First-principles data

crystal & space group & case & experiment & method & E_f [eV atom⁻¹] \\
\hline
SrTl3 & I4/mmm, #139 & - & - & r2SCAN & -0.29 \\
Cs3Ag3Sb2 & R-3m & - & - & PBEsol & -0.32 \\
BMgRh3 & Pm-3m, #221 & - & - & r2SCAN & -0.42 \\
BaNi2O2 & I41/amd & - & - & r2SCAN & -1.39 \\
As4NiPd & P2_1/c, #14 & - & - & r2SCAN+rVV10 & -0.31 \\
CuAlCl4 (cuprous aluminum tetrachloride) & P-42c, #112 & - & - & r2SCAN+rVV10 & -1.44 \\
ordered Cs0.5Na0.5Br & P4/mmm, #123 & - & - & r2SCAN+rVV10 & -1.83 \\
TiReTc & P-3m1 & - & - & r2SCAN & -0.46 \\
Ba2CoLaO & C2/m, #12 & - & - & r2SCAN & -1.01 \\
CuNiSi6Tb & Cmcm, #63 & - & - & r2SCAN & -0.23 \\
RbTeTl & P2_13, #198 & - & - & r2SCAN+rVV10 & -0.72 \\
Co2Ge2La & I4/mmm, #139 & - & - & r2SCAN & -0.54 \\
HgMg2SSe2 & I-4m2, #119 & - & - & PBEsol & -0.92 \\
BHfI2Zr & P3m1, #156 & - & - & optB86b-vdW & -0.87 \\
8H-silicon carbide & - & started as P63mc (form 1) & SiC (β, cubic, F-43m): formation enthalpy -65.3 kJ/mol (298 K) & LDA & -0.27 \\
Hf2S6Zr & P-31m, #162 & - & - & r2SCAN & -1.80 \\
Au2CuAl & I-4m2 & - & - & PBEsol & -0.28 \\
Ag2In & R-3m, #166 & - & - & revPBE & 0.03 \\
Be2Si2Yb & I4/mmm, #139 & - & - & r2SCAN & -0.35 \\
BiCl6Cs2Tl & P2_1/c, #14 & - & - & r2SCAN+rVV10 & -1.73 \\
LiReSn4 & I4/mcm, #140 & - & - & r2SCAN & 0.02 \\
Ni4S3Br2 & R-3m & - & - & r2SCAN+rVV10 & -0.55 \\
rhombohedral antimony telluride & R-3m, #166 & - & formation enthalpy -56.5 kJ/mol (rhombohedral, 298 K) & rev-vdW-DF2 & -0.12 \\
AsCsHgRu & P4/nmm, #129 & - & - & r2SCAN & -0.42 \\
Hf3O11Ta2 & P2_1/c, #14 & - & - & HSE06 & -3.31 \\
RbNaCu2Br4 & I222 & - & - & r2SCAN & -1.10 \\
YInS2 & R-3m & - & - & optB86b-vdW & -1.52 \\
elpasolite CeCl6Cs2Na & - & - & formation enthalpy -2389 kJ/mol, or -2.476 eV/atom (ideal cryolite (elpasolite), cubic, single crystal, 298 K, solution calorimetry with thermochemical cycle) & r2SCAN+rVV10 & -2.50 \\
K2Te (potassium telluride) & P-62m, #189 & - & - & r2SCAN+rVV10 & -1.20 \\
CdLa2Sb4 & P-4m2, #115 & - & - & r2SCAN & -0.93 \\
BeOs2 & Pnma, #62 & - & - & r2SCAN & 0.15 \\
rhombohedral LaAlO3 & R-3c & - & formation enthalpy -3588 kJ/mol for La2Al2O6 (298 K) & HSE06 & -3.44 \\